formula & space group & system & method & result & experimental value \\
\hline
pyrochlore Tc$_{2}$Lu$_{2}$O$_{7}$ & - & - & DFT (r2SCAN) & average volume per atom 11.8 Å³ per atom & - \\
rock-salt strontium selenide & Fm-3m, cubic & - & hybrid DFT (HSE06) & calculated band-gap energy 3.02 eV & band gap = 3.81 eV (NaCl structure, 2 K, indirect, X-Gamma) \\
cubic strontium titanate & - & +2.4% uniaxial strain along [111] & DFT (PBEsol) & average volume per atom 12.0 Å³ per atom & unstrained SrTiO3 (Pm-3m): volume = 11.91 Å³/atom (diffraction) \\
Li4Mn4NiAs4 & Cm & - & DFT (r2SCAN) & average volume per atom 16.5 Å³ per atom & - \\
rock-salt lanthanum arsenide & Fm-3m, cubic & - & DFT (r2SCAN) & ΔE vs. competing phases -270 meV/atom & - \\
Ru$_{2}$LaP$_{2}$ & I4/mmm, tetragonal & compare: elements & DFT (PBE) & volume per atom (PBE) 17.81 Å³ per atom; GGA-PBE formation energy E$_{form}$ -1.052 eV atom⁻¹ & - \\
TlLi$_{3}$Cl$_{6}$ & C2/m, monoclinic & - & r²SCAN+rVV10 & ΔH$_{f}$ -1.64 eV atom⁻¹ & - \\
magnesium oxalate & P2$_{1}$/c, monoclinic & - & r²SCAN+rVV10 & min. optical phonon freq. 118 1/cm; top of the phonon spectrum at Γ with the LO–TO correction applied 1781 1/cm; total hyperbolic bandwidth 413 1/cm; ω$_{min}$ of the polar optical modes 191 1/cm & - \\